DFT results

In the lab, LiCl (Fm-3m) shows a highest zone-centre phonon of 201 cm⁻¹ (film, far-infrared transmission). According to PET-OMAD-S (machine-learned potential), rock-salt lithium chloride in Fm-3m (P = 2.5 GPa) (remark: without LO-TO splitting) has a highest-frequency Γ mode without LO–TO splitting of 234 cm^-1.

According to r2SCAN+rVV10, Tl3Ag(SeO3)2 in P-3m1 has a net spin moment of 0.00 μ_B/atom.

At the DFT (r2SCAN) level, PdInSn2 in Cmce shows a volume per atom of 22.6 Å^3/atom.

At the r2SCAN+U level, NiO<sub>3</sub>Rb<sub>2</sub> in C2/c shows a calculated direct band gap of 0.94 eV.

At the r2SCAN+rVV10 level, Tl9Te7 in I4/m shows a volume per atom of 32.5 Å^3/atom.

According to r2SCAN+rVV10, BeCs<sub>2</sub>Mn<sub>2</sub>Te<sub>4</sub> in Ibam has an E<sub>form</sub> of -0.89 eV/atom.

At the r2SCAN, for the best-conducting or the mean polarisation level, Au4Zn3Al5 in P-42m shows a lowest plasmon energy (best-conducting or mean polarization) of 8.91 eV.

According to DFT (r2SCAN), AsHfIr in Pnma has a net spin moment of 0.00 μ_B/atom.